DFT results

PBEsol+DMFT predicts that ZrTiAg(101) (P4/nmm, #129) (9.7 Å thick film) has a coefficient of the T-linear term in the electronic heat capacity of 11.865 mJ/(mol K²).

PBEsol+DMFT gives HfRu2Si2 (I4/mmm, #139) a coefficient of the T-linear term in the electronic heat capacity of 3.760 mJ/(mol K²).

PBEsol+DMFT predicts that the (001) surface of lacunar spinel V4GeSe8 (F-43m) (15.1 Å film) has a coefficient of the T-linear term in the electronic heat capacity of 98.27 mJ/(mol K²).

r2SCAN gives Nb2Co7 (Fmmm, #69) an E_above_hull of 11 meV atom⁻¹, a crystal binding energy relative to isolated atoms of 5.15 eV atom⁻¹, an electronic DOS g(EF) of 1.00 per eV per atom, a Sommerfeld constant without mass enhancement of 21.15 mJ/(mol K²) and a mass per unit volume of 9.03 g/cm^3.

Experimentally, PtAl (P213) has a Sommerfeld coefficient of 0.86 mJ/(mol K²) (roughly, at low temperatures, from the heat capacity, on a single crystal). r2SCAN gives B20 PtAl (P213, #198) an electron-phonon coupling parameter λep of 0.15, a partial λ of the lowest three phonon branches relative to λ_tot of 27 %, a Tc of 0.00 K, an anisotropic superconducting transition temperature of 0.00 K, an electronic specific heat coefficient γ including electron-phonon enhancement of 0.68 mJ/(K² mol of formula units) and a spin-summed density of states at the Fermi energy of 0.13 per eV per atom.

r2SCAN gives Sr2Ni3CuSi2 (P3m1, #156) an E_above_hull of 8 meV atom⁻¹, a crystal binding energy relative to isolated atoms of 4.30 eV atom⁻¹, an electronic DOS g(EF) of 0.47 per eV per atom, a Sommerfeld constant without mass enhancement of 8.96 mJ/(mol K²) and a mass per unit volume of 5.27 g/cm^3.

r²SCAN+rVV10 predicts that PmPo (Fm-3m, #225) (remark: 4f levels left out) has an E_above_hull of 36 meV atom⁻¹, an electronic DOS g(EF) of 0.63 per eV per atom, a Sommerfeld constant without mass enhancement of 2.96 mJ/(mol K²), a mass per unit volume of 8.82 g/cm^3 and a formation energy with SOC of -1.176 eV atom⁻¹.

r2SCAN gives Ca2Pd3ZnAl4 (P-4m2) an E_above_hull of 75 meV atom⁻¹, a crystal binding energy relative to isolated atoms of 3.90 eV atom⁻¹, an electronic DOS g(EF) of 0.48 per eV per atom, a Sommerfeld constant without mass enhancement of 11.3 mJ/(mol K²) and a mass per unit volume of 5.00 g/cm^3.

PBEsol+DMFT predicts that ScNb2B6(10-10) (P6/mmm, #191) (4.6 Å thick film) has a coefficient of the T-linear term in the electronic heat capacity of 8.172 mJ/(mol K²).

r2SCAN predicts that Mg5InGa (C2/c) has an E_above_hull of 93 meV atom⁻¹, a crystal binding energy relative to isolated atoms of 2.01 eV atom⁻¹, an electronic DOS g(EF) of 0.33 per eV per atom, a Sommerfeld constant without mass enhancement of 5.46 mJ/(mol K²) and a mass per unit volume of 3.31 g/cm^3.

r2SCAN gives GaSiP (R3m) a lowest zone-center optical phonon frequency (negative if imaginary) of 74.21 cm-1, an average linear thermal expansion coefficient at 300 K of 4.641 ppm/K, a CTE perpendicular to c at 300 K of 4.664 ppm/K, an αc at 300 K of 4.595 ppm/K, an average Grüneisen parameter at 300 K of 0.721 and an isobaric heat capacity Cp at T = 300 K of 63.33 J/(mol K).

Measurements on ScAlO3 (Pnma) find a linear thermal expansion coefficient of 9 10⁻⁶/K (283 to 1373 K, high-temperature X-ray powder diffraction). PBEsol predicts that ScAlO3 (scandium aluminate) (R3c, #161) has a mean electronic dielectric constant ε∞ of 4.242, an average linear thermal expansion coefficient at 300 K of 5.603 ppm/K, an average Grüneisen parameter at 300 K of 1.014, an isobaric heat capacity Cp at T = 300 K of 89.15 J/(mol K), a 298.15 K entropy of 68.75 J/(mol K) and a long-wavelength index of refraction (isotropic average) of 2.060.

r2SCAN predicts that Y2Ir3Ge5 (Cmc21) has an E_above_hull of 43 meV atom⁻¹, a crystal binding energy relative to isolated atoms of 5.64 eV atom⁻¹, an electronic DOS g(EF) of 0.36 per eV per atom, a Sommerfeld constant without mass enhancement of 8.5 mJ/(mol K²), a mass per unit volume of 10.51 g/cm^3 and a formation energy with SOC of -0.729 eV atom⁻¹.

r²SCAN+U predicts that MnIrO4 (P21/c, #14) has an E_above_hull of 13 meV atom⁻¹, an electronic DOS g(EF) of 0.08 per eV per atom, a Sommerfeld constant without mass enhancement of 1.20 mJ/(mol K²), a mass per unit volume of 8.62 g/cm^3 and a formation energy with SOC of -1.443 eV atom⁻¹.

r2SCAN predicts that Ca3AlP3 (Cmce) has a S_vib at 50 K of 13.3 J/(mol K), a S_vib at 100 K of 54.6 J/(mol K), a S_vib at 200 K of 135.8 J/(mol K), a S_vib at 298 K of 196.0 J/(mol K), a S_vib at 600 K of 311.5 J/(mol K) and a S_vib at 1000 K of 399.0 J/(mol K).

r²SCAN, harmonic, at constant volume predicts that SrAl2Si2O8 (strontium aluminosilicate) (P-3c1, #165) has a harmonic heat capacity at 298 K by r2SCAN of 208 J/(mol K).

r2SCAN predicts that InGeNbO6 (P42nm, #102) has a CV at 50 K of 18.9 J/(mol K), a CV at 100 K of 59.4 J/(mol K), a CV at 200 K of 127.8 J/(mol K), a CV at 298 K of 165.6 J/(mol K), a CV at 600 K of 206.1 J/(mol K) and a CV at 1000 K of 217.8 J/(mol K).

r²SCAN+rVV10 gives Ru2Br3Cl3 (Pm, #6) an E_above_hull of 7 meV atom⁻¹, a crystal binding energy relative to isolated atoms of 3.33 eV atom⁻¹, an electronic DOS g(EF) of 0.61 per eV per atom, a Sommerfeld constant without mass enhancement of 11.52 mJ/(mol K²) and a mass per unit volume of 4.69 g/cm^3.

r2SCAN gives HfFeSi2 (Pnma, #62) an E_above_hull of 45 meV atom⁻¹, a crystal binding energy relative to isolated atoms of 5.63 eV atom⁻¹, an electronic DOS g(EF) of 0.19 per eV per atom, a Sommerfeld constant without mass enhancement of 1.80 mJ/(mol K²), a mass per unit volume of 8.68 g/cm^3 and a formation energy with SOC of -0.536 eV atom⁻¹.

r²SCAN, harmonic gives W2CuAl5 (P-4m2) (element: W) a high-to-low edge ratio of the lowest-lying vibrational band gap at the r2SCAN level (1 if no gap opens) of 1, a zero-point energy (r2SCAN) of 46.9 meV atom⁻¹, a S_vib(298 K, r2SCAN) of 194.4 J/(mol K), a mean vibration frequency of tungsten atoms with the r²SCAN meta-GGA of 151 cm-1, a r²SCAN average force constant of tungsten of 276 N/m and a r2SCAN rms vibrational amplitude of W per Cartesian direction at 0 K of 0.026 Å.

r2SCAN predicts that MgAg5 (R32, #155) has an E_above_hull of 10 meV atom⁻¹, a crystal binding energy relative to isolated atoms of 2.75 eV atom⁻¹, an electronic DOS g(EF) of 0.28 per eV per atom, a Sommerfeld constant without mass enhancement of 4.02 mJ/(mol K²) and a mass per unit volume of 8.96 g/cm^3.

r2SCAN predicts that La12Co7Al (R-3, #148) has an E_above_hull of 95 meV atom⁻¹, a crystal binding energy relative to isolated atoms of 4.20 eV atom⁻¹, an electronic DOS g(EF) of 0.81 per eV per atom, a Sommerfeld constant without mass enhancement of 38.4 mJ/(mol K²) and a mass per unit volume of 6.33 g/cm^3.

r²SCAN+rVV10 gives Sr3As (R-3m, #166) an E_above_hull of 108 meV atom⁻¹, a crystal binding energy relative to isolated atoms of 2.98 eV atom⁻¹, an electronic DOS g(EF) of 0.48 per eV per atom, a Sommerfeld constant without mass enhancement of 4.56 mJ/(mol K²) and a mass per unit volume of 2.94 g/cm^3.

PBEsol+DMFT gives CsCl-type TiRu a coefficient of the T-linear term in the electronic heat capacity of 1.316 mJ/(mol K²).